| Formula | Space group | Case | Theory | Molar heat capacity at constant pressure and 300 K [J/(mol K)] | Entropy at 298.15 K [J/(mol K)] | measured |
|---|---|---|---|---|---|---|
| rock-salt rubidium chloride (RbCl) | Fm-3m, No. 225 | at 2 GPa | DFT (PBE) | 50.16 | 90.34 | RbCl (Fm-3m) at ambient pressure: heat capacity = 52.4 J/(mol K) (298.15 K, evaluated compilation), standard entropy = 95.9 J/(mol K) (298.15 K, evaluated compilation) |
| NaCl-type potassium iodide (KI) | - | at 4 GPa | DFT (PBEsol) | 49.56 | 92.76 | KI (Fm-3m) at ambient pressure: heat capacity = 52.93 J/(mol K) (298 K), standard entropy = 106.3 J/(mol K) (298.15 K) |